| compound | symmetry | system | theory | remark | result | experimental value |
|---|---|---|---|---|---|---|
| antifluorite IrK2Br6 | - | - | r2SCAN+rVV10 | - | average imaginary part of the interband relative permittivity (800–2500 nm) 0.17 | - |
| Sr2AlGeAs | P21/m | (100) surface, 14.6 Å film | optB88-vdW | - | surface ionisation energy 3.24 eV | - |
| CdHg4S5 | P3m1 | - | r2SCAN+rVV10 | - | K/G 4.52; longitudinal sound velocity 3.38 km/s; transverse acoustic velocity 1.40 km/s; Debye sound velocity v_D 1.58 km/s; θ_Debye 160 K; theoretical minimum κ_L 0.40 W/(m·K) | - |
| RuNi3Ca2Si4 | P-4m2 | - | DFT-r2SCAN | - | magnitude of the Ru quadrupole coupling constant 31.1 MHz; highest ν_NQR(Ru) 9.32 MHz | - |
| Ir3Hf2Sc2 | R-3m | - | DFT-r2SCAN | - | rigidity modulus 72.9 GPa; E 190 GPa; lateral contraction ratio ν 0.30; density 12.8 g/cm3; bulk modulus B 159 GPa; universal elastic anisotropy (A_U) 0.46 | - |
| Tm2BaSe4 | Pnma | - | r2SCAN+rVV10 | without LO-TO splitting | highest phonon wavenumber at q = 0 (without LO–TO splitting) 211 cm⁻¹ | - |
| KGdC2O6 | C2/c | - | PBEsol ΔSCF, scaled to measurement | - | est. first 4f-to-5d transition energy of Ce(III) in absorption 3.44 eV | - |
| Sn2Cu | I4/mcm | - | DFT-r2SCAN | - | interband imaginary permittivity ε″ at 0.5 eV 167; interband imaginary permittivity ε″ at 0.75 eV 106; interband imaginary permittivity ε″ at 1 eV 62; interband imaginary permittivity ε″ at 1.25 eV 56; interband imaginary permittivity ε″ at 1.5 eV 49; interband imaginary permittivity ε″ at 2 eV 30 | - |
| Pd2MnAl | P4/mmm | - | DFT-r2SCAN | - | partial DOS of Pd 4d states at E_F per eV and Pd atom 0.24; partial DOS of Mn 3d states at E_F per eV and Mn atom 0.27; partial DOS of Al 3p states at E_F per eV and Al atom 0.44 | - |
| Ga2MoO6 | P42/mnm | electrons | r2SCAN with spin–orbit coupling | The undoped crystal's own electrons and holes change the coefficient by 10 μV/K or more up to 10¹⁸ per cm³ at 900 K, and the second set's often at heavier doping and lower temperature too. Those values hang on the gap, and on giving electrons and holes the same relaxation time. r2SCAN usually makes a gap too narrow. HSE06 gives these bands a gap of 2.00 eV | maximum PF/τ at room temperature 4.4 ×10¹⁰ W/(m K² s); maximum PF/τ at 600 K 12 ×10¹⁰ W/(m K² s); maximum PF/τ at 900 K 21 ×10¹⁰ W/(m K² s) | - |
| AlCuNi2 | I4/mmm | (001)-plane biaxial strain: +1% | DFT-HSE06 | - | N(E) within ~0.2 eV of E_F 0.212 states/eV per atom; mean Fermi velocity ⟨v_F⟩ 10.22 10⁵ m/s; strain-induced change in total energy 1.155 meV/atom; average in-plane stress (tensile positive) 1.359 GPa | - |
| ThSrF6 | R-3 | - | DFT-HSE06 | - | lowest zone-center optical phonon frequency (negative if imaginary) 35.45 cm⁻¹ | - |
| Au2ZnO4 | I41/a | - | DFT-r2SCAN | - | density 10.4 g/cm3 | - |
| R3m MoS2 (0001)/Pna21 MgSiN2 (010) heterojunction | - | - | r2SCAN+rVV10 with HSE06 band edges | - | valence-band offset (MoS2 minus MgSiN2) 0.804 eV; conduction-band offset (MoS2 minus MgSiN2) -3.37 eV | - |
| InGa3As3Bi | R3m | - | MACE-MPA-0 (machine-learned potential) | - | formation energy -0.17 eV atom⁻¹ | - |
| sodalite-type Al6Sr4O12S | - | - | DFT-r2SCAN | signs depend on the cell's orientation | piezoelectric stress constant (e14) 0.65 C/m2 | - |
| KNa5Be8O11 | P-1 | - | DFT-r2SCAN | - | energy above the convex hull 0.0 meV/atom; crystal binding energy relative to isolated atoms 5.16 eV atom⁻¹; density 2.53 g/cm3 | - |
| monoclinic CsHSO4 | - | hole transport | r2SCAN with spin–orbit coupling | The holes are so heavy that they may hop rather than move in bands, which the calculation assumes | S (300 K, doping 1e+18 cm⁻³) 803 μV/K; S (300 K, doping 1e+19 cm⁻³) 604 μV/K; S (300 K, doping 1e+20 cm⁻³) 406 μV/K; S (300 K, doping 1e+21 cm⁻³) 210 μV/K | - |
| euclase (BeAlSiO5H) | - | - | vdW-DF-cx | - | incompressibility 145 GPa | bulk modulus 159 GPa (euclase, single crystal, isothermal, pressure derivative assumed 4, static compression) |
| Pb2Hg2STe3 | C2/m | - | MACE-MPA-0 (machine-learned potential) | without LO-TO splitting | highest phonon wavenumber at q = 0 (without LO–TO splitting) 179 cm⁻¹ | - |
| IrNi2Zr | Pmmn | - | DFT-r2SCAN | - | DOS(E_F) (with SOC) 0.69 per eV per atom; E_coh with spin-orbit coupling 5.80 eV atom⁻¹ | - |
| CoMo3Zr2 | P63/mmc | - | DFT-r2SCAN | - | zz component of the Zr electric-field-gradient tensor in its principal axis system -3.42 ×10²¹ V/m²; EFG asymmetry parameter η at the Zr site 0.12; magnitude of the Zr quadrupole coupling constant 14.6 MHz; highest ν_NQR(Zr) 4.36 MHz; zz component of the Mo electric-field-gradient tensor in its principal axis system -5.36 ×10²¹ V/m²; EFG asymmetry parameter η at the Mo site 0.58 | - |
| CaMgPb | Pnma | - | DFT-r2SCAN | - | single-crystal elastic constant C11 82.2 GPa; single-crystal elastic constant C12 17.6 GPa; single-crystal elastic constant C13 16.9 GPa; single-crystal elastic constant C22 89.8 GPa; single-crystal elastic constant C23 26.9 GPa; single-crystal elastic constant C33 73.4 GPa | - |
| Ca4SbBr5 | C2/m | - | AMSET (r2SCAN's bands fitted to HSE06's, with spin-orbit coupling) | - | AMSET-calculated hole mobility μ_h at room temperature 11 cm2/V·s; S (AMSET, p = 10¹⁹ cm⁻³, T = 300 K) 336 μV/K; AMSET hole mobility along the second-best axis at room temperature 2 cm2/V·s; hole POP scattering rate at room temperature (undoped crystal) 238.9 per ps; Fröhlich scattering fraction for holes in the impurity-free crystal at room temperature 90 %; hole conductivity σ_p from AMSET (10¹⁹ holes/cm³, 300 K) 22 S/cm | - |